HgAsP (P1̄, triclinic) by r2SCAN+rVV10 -> nearest neighbours (P–P) 2.21 Å, nearest neighbours (As–P) 2.38 Å, nearest neighbours (Hg–Hg) 2.78 Å
orthorhombic-I hafnium dioxide (Pbca, orthorhombic), Nb_Hf by r2SCAN with HSE06 band edges -> unpaired electrons (charge +1) 0.00, unpaired electrons (charge 0) 1, unpaired electrons (charge -1) 2
monoclinic LiVO3 (C2/c) by GW (G0W0@r2SCAN) -> calculated band gap 5.47 eV; vs experiment: band gap = 3.1 eV (powder, 295 K, diffuse reflectance)
Ru₅Sc₆Sb (Immm, orthorhombic) by r²SCAN -> electrons per atom (filled shells, Sc 3d) 1.8, band centre from the Fermi level (filled shells, Sc 3d) -2.09 eV, electrons per atom (filled shells, Ru 4d) 7.5, band centre from the Fermi level (filled shells, Ru 4d) -1.96 eV, electrons per atom (filled shells, Sb 5s) 1.5, band centre from the Fermi level (filled shells, Sb 5s) -10.60 eV